{"compound": "KNpRb2S4", "space_group": "P2/m, no. 10", "method": "r2SCAN+rVV10", "ΔHf [eV atom⁻¹]": -1.53}
{"compound": "Bi2Ge3O9", "space_group": "P63/m, no. 176", "method": "AM05", "aggregate shear modulus [GPa]": 30.8, "effective isotropic Young modulus Y [GPa]": 73.2, "orientation-averaged Poisson's ratio": 0.190, "elastic stiffness c11 [GPa]": 92.7, "elastic stiffness c12 [GPa]": 11.3, "elastic stiffness c13 [GPa]": 20.9}
{"compound": "NiP2PdSr2", "space_group": "P-6m2, no. 187", "method": "r2SCAN meta-GGA", "optical absorption per unit volume of a small spherical particle in water between 400 and 700 nm [μm²/μm³]": 34, "optical absorption per unit volume of a small spherical particle in water between 700 and 1350 nm [μm²/μm³]": 5.4}
{"compound": "Al3As2Ga2N3", "space_group": "C2, no. 5", "method": "DFT-LDA", "me* [mₑ]": 0.14}
{"compound": "NpO6ScZn", "space_group": "P-31c, no. 163", "method": "r2SCAN meta-GGA", "basal-plane hole effective mass [mₑ]": 2.9, "c-axis hole mass mh,c [mₑ]": 2.8}
{"compound": "AgCa4Ga", "space_group": "P4/mmm, no. 123", "method": "r2SCAN meta-GGA", "ΔHf [eV atom⁻¹]": -0.27}
{"compound": "AlIr2Y2Zn", "space_group": "Ibam, no. 72", "method": "r2SCAN meta-GGA", "remark": "metallic, and in good metals electrons carry most of the heat", "B/G ratio": 3.28, "longitudinal sound velocity vL [km/s]": 4.22, "transverse wave speed cT [km/s]": 1.97, "average sound velocity [km/s]": 2.21, "Debye characteristic temperature [K]": 246, "minimum lattice thermal conductivity [W m-1 K-1]": 0.63}
{"compound": "δ-AuSn", "space_group": "P63/mmc, no. 194", "system": "uniaxial strain ∥ [1-100]: +1%", "method": "r2SCAN meta-GGA", "remark": "doubtful: the k-mesh, or the interpolation on it, may be too coarse", "shortest bond length from Au to its first coordination sphere [angstrom]": 2.788}
{"compound": "In2MgSr4", "space_group": "R-3m, no. 166", "method": "r2SCAN meta-GGA", "interband contribution to ε2 at 3 eV": 5.9, "interband contribution to ε2 at 5 eV": 3.1}
{"compound": "hexagonal Os (0001)/rhombohedral Al2O3 (0001)", "method": "r2SCAN+rVV10", "shortest interatomic distance across the interface [angstrom]": 2.46, "interface dipole [eV]": 2.49}
{"compound": "FeMnSbTi", "space_group": "F-43m, no. 216", "method": "r2SCAN meta-GGA", "ΔHf [eV atom⁻¹]": -0.13}
{"compound": "diamond-cubic Ge", "system": "complex of a lattice vacancy and oxygen in an interstitial position (v_Ge–O_i)", "method": "HSE06 hybrid DFT", "E_bind (positive means attraction) for v_Ge^0 + O_i^0 ⇌ (v_Ge–O_i)^0 [eV]": 1.52, "E_bind (positive means attraction) for v_Ge^- + O_i^0 ⇌ (v_Ge–O_i)^- [eV]": 1.38, "E_bind (positive means attraction) for v_Ge^2- + O_i^0 ⇌ (v_Ge–O_i)^2- [eV]": 1.14}
{"compound": "Cs2F5OV", "space_group": "I4mm, no. 107", "method": "HSE06 hybrid DFT", "calculated min. direct gap [eV]": 4.920}
{"compound": "SrS2", "space_group": "C2/c", "method": "HSE12", "calculated energy gap [eV]": 2.90, "lab value": "SrS2 (C2/c): band gap = 2.47 eV (nanostructure, diffuse reflectance)"}
{"compound": "GdCl4", "space_group": "C2/m", "method": "r2SCAN+rVV10", "ΔHf [eV atom⁻¹]": -2.11}
{"compound": "BMg3N3", "space_group": "P4/mmm, no. 123", "system": "nitrogen-on-boron antisite defect (N_B), at the chemical potential limit most favorable to the defect", "method": "r2SCAN with HSE06 band edges", "remark": "further charges may be stable", "defect formation energy with EF halfway between the VBM and CBM [eV]": 3.49}